rhombohedral Zn₃Cd₂SSe₄ (#160), -1.5% biaxial strain in the (11-20) plane
functional: Stillinger-Weber (force field)
average volume per atom: 23.6 Å^3/atom

tetragonal intermetallic RhPdZnAl (#99), +1.5% uniaxial strain along [110]
functional: DFT-r2SCAN
average volume per atom: 13.7 Å^3/atom

monoclinic intermetallic Y₈IrZn₂ (#12)
functional: DFT-r2SCAN
average volume per atom: 26.7 Å^3/atom

Ce3Ta2N6 (I4/mmm)
functional: DFT-r2SCAN
average volume per atom: 14.6 Å^3/atom

monoclinic FeSe₃O₉ (#9)
functional: r²SCAN+U
average volume per atom: 15.1 Å^3/atom

Ca2AuO2Br (R-3m), -1.5% biaxial strain in the (0001) plane
functional: SevenNet-0 (machine-learned potential)
average volume per atom: 20.3 Å^3/atom

monoclinic BaSe₃ (barium selenide) (#7)
functional: DFT-PBEsol
average volume per atom: 30.3 Å^3/atom
measured: BaSe3 (P-421m): volume 28.15 Å³/atom (diffraction)

monoclinic Cs₂SnSe₃ (cesium tin selenide) (#12)
functional: r²SCAN+rVV10
average volume per atom: 39.4 Å^3/atom
measured: volume 41.20 Å³/atom (diffraction)

Na2FeGeS4 (C2), spins parallel
functional: DFT (LDA)
average volume per atom: 21.5 Å^3/atom

ZrCl4 (P2/c)
functional: r²SCAN+rVV10
average volume per atom: 27.2 Å^3/atom
measured: volume 27.82 Å³/atom (diffraction)

monoclinic ZnCu₂SiS₄ (#7), +1.5% biaxial strain in the (001) plane
functional: DFT-PBEsol
average volume per atom: 17.9 Å^3/atom
measured: unstrained ZnCu2SiS4 (Pmn21): volume 18.26 Å³/atom (296 K, diffraction)

orthorhombic intermetallic BaMg₂Ag₃ (#63)
functional: DFT-r2SCAN
average volume per atom: 25.1 Å^3/atom